Experimental results

formula & method & cell volume [Å³] \\
\hline
CaCuF4 (I4/mcm, Z = 4, diffraction) & experiment & 298.4 \\